First-principles data

1. Mg4Pd2CuAu (R-3m): r²SCAN Re εr at 633 nm wavelength -11, absorptive part ε2 of the complex permittivity for 633 nm light 6.4
2. IrPd2Zn (I4/mmm, tetragonal): r²SCAN phonon contribution to the basal-plane electrical resistivity at 300 K 31.65 μΩ cm, c-axis ρe-ph at 300 K 86.08 μΩ cm, electron-phonon coupling constant λ 0.582, electron MFP at 300 K 3.937 nm
3. Li2HgGeTe4 (I-42m, tetragonal): HSE06 mean atomic volume 31 Å3/atom
4. Fe2O(CO3)2 (P321, trigonal): r²SCAN+U average Bader charge of Fe 1.91 e, average Bader charge of C 2.40 e, average Bader charge of O -1.23 e
5. HfZrO4 (Pc), Ta on Hf's site next to Y on Zr's site, an ordered alloy: HSE06 (remark: some electrons of Ta_Hf–Y_Zr(-3) may be the host's own) transition level ε(-/3-) measured from the VBM 5.24 eV, transition level ε(-/3-) measured down from the CBM 0.35 eV
6. C6H14ClNO6 (P21, monoclinic): r²SCAN+rVV10 mean atomic volume 9 Å3/atom; vs experiment: volume 9.44 Å³/atom (295 K, diffraction)
7. ZnMnIn2O6 (R3): HSE06 theoretical direct band gap 3.49 eV
8. Pd3Pt4Cu (C2/m, monoclinic): r²SCAN unscreened Drude ħω_p 4.92 eV, unscreened plasma energy (minimum over polarisation directions) 4.25 eV, −Re(ε)/Im(ε) at a wavelength of 633 nm 0.99, solar energy absorption of an opaque layer 22 %, visible light transmittance of a 10 nm film 20 %, hyperbolic bandwidth 0.00 eV
9. BaAuSbTe3 (P21/m), (11-1) surface, ending in 2 Te over Au, from the bulk band edges: r²SCAN+rVV10 conduction band minimum below the vacuum level 4.2 eV
10. CaSO4 (P6222, hexagonal): r²SCAN (remark: signs depend on the cell's orientation) electronic part of the linear electro-optic coefficient r41 0.00 pm/V
11. monolayer WSe2 on In(001): r²SCAN+rVV10 with HSE06 band edges (remark: this method failed a lab check: a barrier's change between two contacts, against spectra) Schottky barrier height for electrons 0.665 eV, Schottky barrier height for holes 1.085 eV
12. PbTiS2Se2 (P3m1), on the lattice of SnTiS2Se2: r²SCAN+rVV10 lowest ω_opt(Γ) (< 0 if imaginary) 13.39 cm^-1